| Compound | Symmetry | Case | Method | Remark | Result |
|---|---|---|---|---|---|
| Pd4CoCu3O8 | R-3m | - | HSE06 | - | largest spin moment on one atom 0.949 μB |
| CClF3 (chlorotrifluoromethane) | Cmc2_1 | at 4 GPa | r2SCAN+D3(BJ) | - | volume 13 Å³/atom |
| CaInO2Cl | C2/m | - | PBEsol+D3(BJ) | doubtful: it includes the strain energy of another functional's geometry | energy of formation -2.2 eV/atom |
| BeGaAlTe4 | I-4 | - | r²SCAN | - | lattice thermal conductivity along a at 300 K by the Boltzmann equation in r2SCAN 8.28 W/(m K); lattice thermal conductivity along b at 300 K by the Boltzmann equation in r2SCAN 8.28 W/(m K); lattice thermal conductivity along c at 300 K by the Boltzmann equation in r2SCAN 8.75 W/(m K); free path beyond which half of the heat is carried at 300 K by the Boltzmann equation in r2SCAN 92.6 nm; mean lattice thermal conductivity with one isotope of each element at 300 K by the Boltzmann equation in r2SCAN 8.96 W/(m K); share of the heat-carrying phonons' scattering that is by four-phonon collisions at 300 K by the Boltzmann equation in r2SCAN 7.6 % |
| Ir6ZnGa5 | Immm | - | r²SCAN | - | elastic constant (C44) 95.4 GPa; elastic constant (C55) 97.3 GPa; elastic constant (C66) 96.6 GPa |
| Cd2PdPuO6 | C2/m | - | r²SCAN | - | mean electron mass 4.70 m_e |
| Sr2Mg(BO3)2 | C2/m | - | a hybrid's calculation of manganese's light (HSE06 ΔSCF on r2SCAN+U's structure, scaled to measurement) | - | energy of Mn²⁺'s emission 1.823 eV |
| La2Pt3Zn4In | P-4m2 | - | r²SCAN | - | resistivity times mean free path along worst axis 31.8 ×10⁻¹⁶ Ω m² |
| Cu2SnTe3 | Imm2 | - | r2SCAN + SOC | The undoped crystal's own electrons and holes change the coefficient by 10 μV/K or more up to 10²⁰ per cm³ at 300 K, up to 10²⁰ at 600 K and up to 10²¹ at 900 K, and the second set's often at heavier doping and lower temperature too. Those values, of which some even have their sign reversed, hang on the overlap, and on giving electrons and holes the same relaxation time. r2SCAN can close a real gap. HSE06 gives these bands no gap | undoped conductivity over relaxation time (300 K) 18 ×10¹⁸ per Ω m s; undoped conductivity over relaxation time (600 K) 20 ×10¹⁸ per Ω m s; undoped conductivity over relaxation time (900 K) 24 ×10¹⁸ per Ω m s |
| KMgB4 | P6/mmm | spin-orbit: if heavy | isotropic Eliashberg theory in r2SCAN | - | superconducting temperature by isotropic Eliashberg theory 23.4 K |
| AgHgAl2SbTe3 | Pmm2 | - | HSE06 with spin-orbit coupling | - | spin splitting at the conduction edge in HSE06 0.000 meV; linear coefficient of the conduction edge's spin splitting in HSE06 0.36 eV Å; share of Rashba's pattern in the conduction edge's spins in HSE06 1 %; share of the conduction edge's spins on one axis in HSE06 59 %; overall share of the conduction edge's spins on one axis in HSE06 59 %; valley splitting of the valence edge in HSE06 0.000 meV |
| TlAg2GaTe4 | I-4 | (100) surface | r2SCAN+rVV10 | perhaps lowered by a distortion | surface energy 0.4 J/m2 |
| Ba5As2PO | Cmc2_1 | - | r2SCAN+rVV10 | - | largest spin moment within a sphere 0.28 μB; best other order less best altermagnet -1.3 meV per magnetic atom |
| Y2TiGaN | P4/mmm | - | r²SCAN | - | permittivity at 633 nm (ε1) 3.3; permittivity at 633 nm (ε2) 21 |
| Sr2GdOsO6 | C2/m | - | r²SCAN | - | Curie Weiss temperature -113 K |
| LuRuIrGa2 | I-4m2 | on the lattice of LaRuIrGa2 | r²SCAN | - | resistivity times mean free path, ρλ (along c) 87.39 10⁻¹⁶ Ω m² |
| GdCd2Sn | P4/mmm | (112) surface plane | r²SCAN | - | surface energy 0.9 J/m2 |
| K2SO3 (potassium sulfite) | P-3m1 | - | r²SCAN | - | elastic constant (C11) 62.2 GPa; elastic constant (C12) 25.9 GPa; elastic constant (C13) 22.9 GPa; elastic constant (C33) 41.2 GPa; elastic constant (C44) 8.1 GPa; elastic constant (C14) 4.1 GPa |
| Zn3In2Te6 | R3 | - | r2SCAN+rVV10 | - | band centre from the valence band top (filled shells, Te 5s) -10.96 eV; electrons per atom (filled shells, Te 5p) 4.7; band centre from the valence band top (filled shells, Te 5p) -2.34 eV |
| SrAu10Zn2 | Fmmm | - | r²SCAN | - | mean Bader charge (Sr) 1.50 e; mean Bader charge (Au) -0.27 e; mean Bader charge (Zn) 0.61 e |
| wolframite-type NiWO4 (010)/rhombohedral Al2O3 (01-12) junction | - | - | r2SCAN+rVV10 | - | work of separation 1.91 J/m²; shortest distance across 1.93 Å; interface dipole -0.690 eV |
| La4SiSbS2 | P2/m | - | r2SCAN+rVV10 | - | states at the Fermi level 0.30 per eV per atom |
| ordered PbSbO2Br0.5Cl0.5 | Amm2 | -0.8% uniaxial strain along [001] | r²SCAN | - | static permittivity 27 |
| Rh2InSn | I4/mmm | - | r²SCAN | metallic, and in good metals electrons carry most of the heat | bulk over shear modulus 3.63; longitudinal sound speed 4.54 km/s; transverse sound speed 2.04 km/s; mean sound speed 2.30 km/s; Debye temperature 268 K; minimum lattice thermal conductivity 0.73 W/(m K) |